First-principles data

When hexagonal CuTi5Sb3 [P6_3/mcm] is calculated with r2SCAN, the vibrational free energy at 50 K is 34 meV atom⁻¹, the vibrational free energy at 100 K is 31 meV atom⁻¹, the vibrational free energy at 200 K is 14 meV atom⁻¹, the vibrational free energy at 298 K is -13 meV atom⁻¹, the vibrational free energy at 600 K is -139 meV atom⁻¹ and the vibrational free energy at 1000 K is -364 meV atom⁻¹.
When the (11-20) surface of Ca2AgAuAs2 [P-6m2] (8.8 Å film) is calculated with r2SCAN, the surface IP is 4.2 eV.
When tetragonal Ta2AsPO10 [P-4m2] is calculated with HSE06+BSE, the binding energy E_b of the lowest-energy direct exciton is 0.985 eV, the first bright exciton energy E_X is 5.065 eV and the n_BSE(589 nm) is 2.063.
We ran r2SCAN on tetragonal InZnY4 [P4/mmm] and found that its reflectivity for light of wavelength 450 nm is 47 %, its reflectivity for light of wavelength 550 nm is 48 %, its reflectivity for light of wavelength 633 nm is 50 % and its reflectivity for light of wavelength 650 nm is 50 %.
When rhombohedral cesium lead bromide [R-3c] (under biaxial strain of +3% in the (0001) plane) is calculated with r2SCAN, the volume per atom is 42 Å³ per atom. Experimentally, unstrained CsPbBr3 (Pnma) has a volume of 39.66 Å³/atom (293 K, diffraction).
When orthorhombic Au2Pt [Cmcm] is calculated with r2SCAN+rVV10, the net magnetic moment μ is 0.0 μB per atom.
When ErNi4B [P6/mmm] is calculated with r2SCAN, the Er 5d electron count per atom (filled states) is 2.3, the occupied Er 5d band center relative to the Fermi level is -3.08 eV, the Ni 3d electron count per atom (filled states) is 8.8, the occupied Ni 3d band center relative to the Fermi level is -2.19 eV, the B 2p electron count per atom (filled states) is 2.7 and the occupied B 2p band center relative to the Fermi level is -4.59 eV.
When orthorhombic AlPdHo is calculated with r2SCAN, the worst-axis resistivity scaling figure of merit ρ_0 × λ is 26.8 ×10⁻¹⁶ Ω m².
When orthorhombic CoMgGe2 [Cmcm] is calculated with r2SCAN (remark: metallic, and in good metals electrons carry most of the heat), the ratio of bulk to shear moduli (K/G) is 1.73, the longitudinal acoustic velocity is 5.44 km/s, the transverse elastic wave velocity v_t is 3.11 km/s, the average elastic wave velocity v_m is 3.45 km/s, the Θ_D is 416 K and the amorphous limit of the lattice thermal conductivity is 1.1 W/mK.
We ran r2SCAN+U on CoCr2Ti3(PO4)6 [P1] and found that its calculated VBM–CBM gap is 0.7 eV.
We ran r2SCAN on tetragonal Pt3SrP [P4mm] and found that its principal component of the electric field gradient at the strontium site is 1.17 ×10²¹ V/m², its EFG asymmetry parameter η at the Sr site is 0.00, its unsigned quadrupole coupling constant (QCC) of Sr is 8.65 MHz, its highest pure quadrupole resonance frequency of strontium is 1.44 MHz, its principal component of the electric field gradient at the phosphorus site is -1.08 ×10²¹ V/m² and its EFG asymmetry parameter η at the P site is 0.00.
We ran SevenNet-l3i5 (machine-learned potential) on PdNi2Ag2In [P3m1] (remark: without LO-TO splitting) and found that its top zone-centre optical mode is 185 cm⁻¹.